Simulation summary

crystal; symmetry; system; theory; cell volume per atom [Å³ per atom]; experiment
YTaGe; P4/nmm; -; r²SCAN+SOC; 21.1; -
Sb₃SeI₇; P3m1; -; r²SCAN+rVV10; 38.6; -
Ca₂Pt₂In₃Sn; Cm; -; DFT (r2SCAN); 22.6; -
KCr₅S₈; C2/m; -; DFT (r2SCAN); 18.6; volume = 18.20 Å³/atom (diffraction)
Sr₂MnPt₃Sn₄; P4̄m2; -; DFT (r2SCAN); 23.4; -
GeW₂O₆; P2₁/m; -; r²SCAN+rVV10; 14.3; -
ScGa3H; Pm-3m; -; DFT (r2SCAN); 14.5; -
C₁₀H₁₁N₃O₂; P1̄; -; r²SCAN+rVV10; 9.2; -
Fr2BeTe2; Ibam; -; r²SCAN+rVV10; 40.7; -
TiIr2In; Fm-3m; -; DFT (LDA); 15.2; -
Ti0.875Hf0.125O2; Pbca; random alloy; DFT (r2SCAN); 11.0; -
InN; F-43m; at 5 GPa; r²SCANh; 15.0; InN (P63mc) at ambient pressure: volume = 15.39 Å³/atom (diffraction)
CsMg₄B₃N₆; P2₁/c; -; DFT (r2SCAN); 16.0; -
PdAu₂Sn₄; R3̄m; -; HISS+SOC; 22.5; -
CaCe2ZrO6; R-3; -; MACE-MPA-0 (machine-learned potential); 15.5; -
BiGa₃O₆; Pna2₁; no spin; r²SCAN+U+rVV10; 11.7; -